| formula | space group | method | atomic volume [Å³ per atom] | measured |
|---|---|---|---|---|
| K2P2Pd | Cmcm | DFT (r2SCAN) | 25 | volume 26.05 Å³/atom (diffraction) |
| N2TlZr | P6_3/mmc | DFT (r2SCAN) | 15 | - |